Experimental results

## MoP2 (Cmc21, Z = 4, X-ray powder diffraction)
Experimental results
volume of the conventional unit cell: 175.3 Å³, or 14.61 Å³ per atom

## Co3O4 (spinel, Fd-3m, 56 atoms per cell)
Experimental results
volume of the conventional unit cell: 527.5 Å³, or 9.42 Å³ per atom

## SiC (6H, P63mc, 12 atoms per cell)
Experimental results
volume of the conventional unit cell: 125 Å³, or 10.42 Å³ per atom

## EuMnO3 (Pnma, 20 atoms per cell, diffraction)
Experimental results
volume of the conventional unit cell: 233.3 Å³, or 11.67 Å³ per atom

## LuBRh3 (Pm-3m, 5 atoms per cell, diffraction)
Experimental results
volume of the conventional unit cell: 69.93 Å³, or 13.99 Å³ per atom

## CuMgSb (cubic fluorite-like, F-43m, Z = 4)
Experimental results
volume of the conventional unit cell: 232.8 Å³, or 19.40 Å³ per atom

## BaRuO3 (9R, R-3m, hexagonal axes, 45 atoms per cell, ceramic)
Experimental results
volume of the conventional unit cell: 618.5 Å³, or 13.74 Å³ per atom

## SnS (orthorhombic layered, Pnma, 8 atoms per cell)
Experimental results
volume of the conventional unit cell: 192.7 Å³, or 24.08 Å³ per atom

## LiO (P63/mmc, 8 atoms per cell, diffraction)
Experimental results
volume of the conventional unit cell: 67.79 Å³, or 8.47 Å³ per atom

## KInMo2O8 (Pnma, Z = 4, diffraction)
Experimental results
volume of the conventional unit cell: 759 Å³, or 15.81 Å³ per atom

## W5Si3 (tetragonal, I4/mcm, 32 atoms per cell)
Experimental results
volume of the conventional unit cell: 448.7 Å³, or 14.02 Å³ per atom

## DyMg (Pm-3m, 2 atoms per cell, powder, diffraction)
Experimental results
volume of the conventional unit cell: 53.11 Å³, or 26.56 Å³ per atom

## NpRu2 (cubic Laves phase (MgCu2 type), Fd-3m, Z = 8)
Experimental results
volume of the conventional unit cell: 412.8 Å³, or 17.20 Å³ per atom

## Tb4Si3S12 (P21/c, Z = 4, diffraction)
Experimental results
volume of the conventional unit cell: 1724 Å³, or 22.68 Å³ per atom

## GdAg2Si2 (I4/mmm, 10 atoms per cell, diffraction)
Experimental results
volume of the conventional unit cell: 184.5 Å³, or 18.45 Å³ per atom

## ThAu2 (AlB2 type, P6/mmm, 3 atoms per cell)
Experimental results
volume of the conventional unit cell: 66.19 Å³, or 22.06 Å³ per atom